First-principles data

K2AuBi in Cmcm / r2SCAN+rVV10 / atomic volume 34.2 Å³/atom
hexagonal Ti(0001)/cubic Cr(100) interface, lattice match 2 / r2SCAN+rVV10 / W_sep 4.04 J/m2 / minimum distance across the interface d_min 2.47 angstrom
Ba4SbAsO in Cmcm / r2SCAN+rVV10 / electron effective mass for density of states calculations 0.31 mₑ / N_c at 300 K 4.4e+18 per cm³ / energy separation to the next conduction band 0.45 eV / effective mass of holes 0.42 mₑ / hole DOS mass m_dh 0.92 mₑ / valence band effective density of states N_v at 300 K 2.2e+19 per cm³
LiZn2AlSe4 in I-4 / LDA / hole effective mass m_h* harmonically averaged over directions 0.403 mₑ
MoNi5 in P-62m / r2SCAN / calculated electronic band gap 0.00 eV
V2Ru3Ir3 in Pm / r2SCAN / V 3d PDOS at E_F (states/eV/V atom) 1.35 / Ru 4d PDOS at E_F (states/eV/Ru atom) 0.76 / Ir 5d PDOS at E_F (states/eV/Ir atom) 0.42
MoRhPt in I4mm, neutral antisite rhodium on the platinum sublattice (Rh_Pt), periodic cell with 27 atoms / r2SCAN+SOC / near-Fermi-level density of states (DOS, window half-width ≈ 0.4 eV) 0.743 states/eV per atom
Mg(VO)2(PO4)2 in P2_1/c / r2SCAN+U / mean force-constant self-term for Mg 170 N/m / mean force-constant self-term for V 503 N/m / mean force-constant self-term for P 987 N/m / mean force-constant self-term for O 341 N/m
ordered Sn0.25Si0.75 in Cmcm, -2% equibiaxial strain in (001) / LDA / near-Fermi-level density of states (DOS, window half-width ≈ 0.2 eV) 0.087 states/eV per atom / energy difference ΔE with respect to the unstrained lattice 8.582 meV atom⁻¹ / mean in-plane normal stress in the tension-positive convention -3.172 GPa
Rb4Mo5O15(SeO3)2·2H2O in C2 / r2SCAN / atomic volume 15.4 Å³/atom [experimental value: volume = 15.29 Å³/atom (293 K, diffraction)]
ZrMoWO8 in Cm, under 6 GPa pressure / LDA / hole effective mass m_h* harmonically averaged over directions 1.759 mₑ
KPbCuCl6 in C2 / r2SCAN+rVV10 shifted to the HSE06 gap / calculated energy difference ΔE (absorption onset minus band gap) 0.14 eV / photon energy at which the direct absorption coefficient reaches 10 μm⁻¹ 1.01 eV / linear absorption coefficient (direct transitions, 589 nm) 5.7 per μm / maximum theoretical PV efficiency for a 0.5-micrometer-thick absorber (direct absorption only) 15.4 %
Zr5CuGe3 in P6_3/mcm / r2SCAN / atomic volume 18.7 Å³/atom
LiZrIrGe in F-43m / r2SCAN / electron effective mass for density of states calculations 1.8 mₑ / N_c at 300 K 5.8e+19 per cm³ / energy separation to the next conduction band 0.17 eV / effective mass of holes 0.73 mₑ / hole DOS mass m_dh 3.0 mₑ / valence band effective density of states N_v at 300 K 1.3e+20 per cm³
La(H2PO2)3 in P-1 / r2SCAN / mean force-constant self-term for La 197 N/m / mean force-constant self-term for H 151 N/m / mean force-constant self-term for P 896 N/m / mean force-constant self-term for O 327 N/m
Ni3Cr4NbO12 in R3 / r2SCAN+U / formation energy -2.07 eV/atom